formula, space group, system, functional, remark, result, measured
tetragonal PbCo2F8, I-42m, -, r²SCAN+U, -, energy above the convex hull 25 meV atom⁻¹; density 5.49 g cm⁻³; spin-orbit-corrected formation energy per atom -2.208 eV per atom, -
orthorhombic MgPb2As2, Cmc2_1, -, r²SCAN+rVV10, -, energy above the convex hull 55 meV atom⁻¹; E_coh per atom 3.10 eV per atom; density 7.21 g cm⁻³; spin-orbit-corrected formation energy per atom -0.231 eV per atom, -
monoclinic Mg6S5Se, C2/m, -, r²SCAN, -, lowest q = 0 optical phonon frequency ν_opt (minus sign if imaginary) 134.7 1/cm; average lattice thermal conductivity at room temperature 6.306 W/mK; average lattice thermal conductivity of the isotopically pure crystal at room temperature 6.426 W/mK, -
rhombohedral TlAsO3, R-3, -, r²SCAN+rVV10, -, bulk modulus K 43 GPa, -
tetragonal Rb3Mn2Cl7, I4/mmm, -, r²SCAN+U+rVV10, -, high-frequency edge of the phonon DOS 299 1/cm; frequency of the uppermost LO branch as q → 0 292 1/cm; arithmetic mean of the phonon frequencies 125 1/cm; Debye temperature from the mean phonon frequency 240 K; widest gap in the phonon density of states 0 1/cm; vibrational zero-point energy 23.2 meV atom⁻¹, -
hexagonal Sc3Ag2Zn3, P-62m, -, r²SCAN, -, "ħω_p (intraband, unscreened) 4.13 eV; smallest eigenvalue of the unscreened plasma frequency tensor 2.91 eV; lowest plasmon energy 12.24 eV; negative of the ratio of the real to the imaginary part of the permittivity at 633 nm 0.49; solar absorptance αs (opaque) 36 %; visible light transmission (VLT) through a 10 nm film 33 %", -
hexagonal CeRu3B2, P6/mmm, -, r²SCAN, -, B quadrupolar coupling constant CQ (absolute value) 0.104 MHz; highest nuclear quadrupole resonance frequency of boron 0.052 MHz, -
cubic HfAgCuIn, F-43m, -, HISS+SOC, -, average DOS within approximately ±0.2 eV of the Fermi level 0.307 states/eV per atom; mean Fermi velocity ⟨vF⟩ 7.915 10⁵ m/s, -
trigonal Bi2Sn2Te5, P-3m1, -, r²SCAN+rVV10, -, Bi 6s electron count per atom (filled states) 2.0; DOS-weighted average of E − E_VBM over occupied Bi 6s states -11.16 eV; Bi 6p electron count per atom (filled states) 2.6; Sn 5s electron count per atom (filled states) 1.9; DOS-weighted average of E − E_VBM over occupied Sn 5s states -6.17 eV; Sn 5p electron count per atom (filled states) 2.0, -
tetragonal Ti2Ni, I4/mmm, -, PBEsol+DMFT, -, largest long-lived d-shell local moment in the paramagnetic state 0.110 Bohr magnetons; max. instantaneous d moment 1.658 Bohr magnetons; mass enhancement m*/m 1.247, -
orthorhombic CaAg2GeF8, Cmmm, -, HSE, -, calculated minimum direct energy gap 3.840 eV, -
monoclinic Ba2SrSnSe4, P2/m, -, r²SCAN+rVV10, has imaginary modes; without LO-TO splitting, highest phonon wavenumber at q = 0 (without LO–TO splitting) 151 1/cm, -
monoclinic Ba6IrO2, C2/m, "(010) face, 6.5 Å thin film", HSE, -, calculated bandgap energy 0.0 eV, -
Li3GdNb20O32, P1, -, r²SCAN, the magnetic order is undecided, magnetic moment 0.2 Bohr magnetons per atom, -
tetragonal Y4MgTe5, I4/m, -, HSE, -, calculated bandgap energy 0.0 eV, -
monoclinic Dy3NTe3, P2_1/c, -, r²SCAN+rVV10 and r²SCAN, -, hole Fröhlich coupling constant 1.07; E_bind of the hole polaron 26 meV; polaron-renormalized hole effective mass 0.48 m0; average LO phonon energy 24 meV, -
tetragonal Mn2Au, I4/mmm, -, r²SCAN, -, shear modulus μ 55 GPa; tensile modulus 141 GPa, -
BiTeBr/PtSe2 heterobilayer, -, -, r²SCAN+rVV10, -, interlayer binding energy per unit area 11.52 meV Å⁻²; vertical distance between the layers 3.405 Å, -
MgIr2Sn2, Pmmn, -, r²SCAN, -, cell volume per atom 19 Å^3/atom, -
CaPt4Sn12, Im-3, -, r²SCAN, -, closest Pt–Sn contact distance 2.67 Å; closest Ca–Sn contact distance 3.58 Å, -
a-Al0.65La0.25Sr0.1O1.45, -, -, r²SCAN+rVV10, a learned potential made the glass, phonon heat capacity Cv(500 K) in the harmonic approximation 0.628 kJ/(kg K); phonon heat capacity Cv(600 K) in the harmonic approximation 0.654 kJ/(kg K), -
monoclinic Ba2La(CO3)3F, P2_1/m, -, r²SCAN, without LO-TO splitting, highest phonon wavenumber at q = 0 (without LO–TO splitting) 1506 1/cm, -
MgAgAu4, C2/m, "(110) surface, ending in half a plane of Au over Au and Mg", r²SCAN, -, workfunction 4.6 eV, -
3C-SrIrO3, -, "(100) face, terminated by a half layer of Ir2O2, with Sr, 2 O, 2 O, Sr and Ir2O2 beneath", r²SCAN, -, isotropic part of the surface stress tensor (positive for tension) 0.6 N/m, -
tetragonal LiTiO2, I4_1/amd, -, "PBEsol, at 300 K with vibrations", -, PBEsol volume at room temperature including vibrational effects 8.63 Å^3/atom, -
tetragonal Ti3As, I-4, -, r²SCAN, -, single-crystal elastic constant C11 242 GPa; single-crystal elastic constant C12 105 GPa; single-crystal elastic constant C13 75.8 GPa; single-crystal elastic constant C33 265 GPa; single-crystal elastic constant C44 77.9 GPa; single-crystal elastic constant C66 78.3 GPa, -
CaMg6Al, Amm2, -, r²SCAN, -, zz component of the Ca electric-field-gradient tensor in its principal axis system 1.51 ×10²¹ V/m²; asymmetry parameter η of the Ca EFG tensor 0.48; Ca quadrupolar coupling constant CQ (absolute value) 1.49 MHz; highest nuclear quadrupole resonance frequency of calcium 0.312 MHz; zz component of the Al electric-field-gradient tensor in its principal axis system -1.95 ×10²¹ V/m²; asymmetry parameter η of the Al EFG tensor 0.51, -
tetragonal Tm2Fe3Si5, P4/mnc, -, r²SCAN, -, cell volume per atom 14 Å^3/atom, -
triclinic ScTi9N9, P-1, -, PBEsol+DMFT at 600 K, -, magnetic-ion contribution to the states at the poorer edge of the DMFT gap (0 if there is no gap or a wide band sets it) 0.00 %, -
tetragonal ZrCo4Rh5, P4/m, -, r²SCAN, -, largest atom-resolved magnetic moment 2.21 Bohr magnetons; spontaneous magnetization 0.94 T; Fermi-level spin polarization magnitude 51 %; magnetic energy difference ΔE = E_other − EFM (lowest-energy other order) 86 meV per magnetic atom, -
Na on GaSb(001), -, -, r²SCAN with HSE06 band edges, this method failed a lab check: a barrier's change between two contacts on one III–V crystal; this method failed a lab check: a barrier's change between two nitrides or other such compounds on Si or Ge, n-SBH 0.0430 eV; p-SBH 0.494 eV, -
cubic aluminum, P4_132, -, r²SCAN, -, "ħω_p (intraband, unscreened) 7.33 eV; lowest plasmon energy 15.85 eV; negative of the ratio of the real to the imaginary part of the permittivity at 633 nm 3.5; solar absorptance αs (opaque) 7 %; visible light transmission (VLT) through a 10 nm film 9 %; average interband dielectric loss factor ε″ over the 800–2500 nm band 140", Al (Fm-3m): plasma energy = 12.3 eV (Drude fit to optical data)